Calculated properties

When GaAlPSe (space group P-3m1) is calculated with optB86b-vdW, the exfoliation energy is 18.7 meV/Å².
When barium tetrafluorostannate (space group P4/nmm) is calculated with hybrid DFT (HSE06), the formation energy is -3.18 eV/atom.
When UWO6(01-12) (space group R-3) is calculated with HSE06, with the vacuum from r²SCAN+rVV10, the surface ionisation energy by HSE06 is 9.67 eV and the surface electron affinity by HSE06 at the most stable face is 6.46 eV.
When the (210) surface of Pt2Ga (space group Fm-3m) is calculated with DFT-PBE, the work function is 4.88 eV.
When Rb6Te2Se (space group Immm) is calculated with DFT-PBEsol, the shear modulus (Hill average) is 6.01 GPa, the Young's modulus (Hill average) is 15.69 GPa, the highest zone-centre vibration of the computed cell is 97.46 cm⁻¹, the energy of mixing from Rb2Se and Rb2Te in the Fm-3m structure is 4.905 meV/atom, the Poisson's ratio (Hill average) is 0.307 and the longitudinal speed of sound in a polycrystal is 2.552 km/s.
When a two-dimensional crystal of ordered Sn0.5Ge0.5Se0.5Te0.5 (space group P2_1/m) (2 layers) is calculated with rev-vdW-DF2, the surface electron affinity is 4.14 eV.
When cadmium stannate(010) (space group Pbam) (14.9 Å film) is calculated with DFT-PBE, the surface electron affinity is 5.28 eV.
When ordered Sr1.5Ca0.5SiS4 (space group P1) is calculated with DD-r²SCANH with spin-orbit coupling, the calculated band gap is 4.85 eV.
We ran DFT (r2SCAN) on RhAsS (space group Pca2_1) and found that its electronic permittivity is 16.35, its lowest optical vibration at Γ is 146 cm⁻¹, its highest vibration at Γ, with the longitudinal shift is 386 cm⁻¹ and its polar coupling factor 1/ε∞ − 1/ε0 is 0.0102.
We ran hybrid DFT (HSE06) on RbCa2InBr6 (space group Amm2) and found that its calculated least direct gap is 4.45 eV.
We ran DFT (LDA) on RuRhNiAl3 (space group P4mm) and found that its volume is 12.5 Å³/atom.
We ran r²SCAN+rVV10 on NaAl(CN2)2 (space group C2/m) and found that its volume is 11.0 Å³/atom.
We ran DFT (r2SCAN) on CaLu2O4 (space group Cmcm) and found that its formation energy is -3.63 eV/atom.
When alpha-hafnium is calculated with DFT-PBE, the volume is 22.6 Å³/atom. Measurements on it find a volume of 22.38 Å³/atom (diffraction).
When HfNbC2 (space group P4/mmm) is calculated with DFT-PBE, the lowest optical phonon at the zone centre (negative if imaginary) is 185.8 cm⁻¹.
We ran DFT (r2SCAN) on La9Ni2As8 (space group R-3m) and found that its net magnetic moment is 0.03 μB/atom.